Crystal & Space group & Case & Functional & Result & measured \\
\hline
GaN & R3m & lattice fixed to that of AlN & DFT-HSE06 & calculated bandgap energy 3.72 eV & unstrained GaN (wurtzite, P63mc): band gap = 3.5 eV \\
ScZr$_{2}$NiIr$_{2}$Al$_{3}$ & Amm2 & - & DFT-r2SCAN & elastic tensor component C$_{44}$ 62.7 GPa; elastic tensor component C$_{55}$ 97.4 GPa; elastic tensor component C$_{66}$ 93.7 GPa & - \\
Fe$_{4}$SnAs$_{12}$ & Im$\bar{3}$ & tin-119 Mössbauer spectra & DFT-r2SCAN & δ(Sn) relative to CaSnO$_{3}$ or SnO$_{2}$ 3.45 mm/s; electric quadrupole splitting at the tin nucleus 0.00 mm/s & - \\
NiCo$_{2}$GeSi$_{2}$ & P4mm & - & HISS & cell volume per atom 11.0 A^3/atom & - \\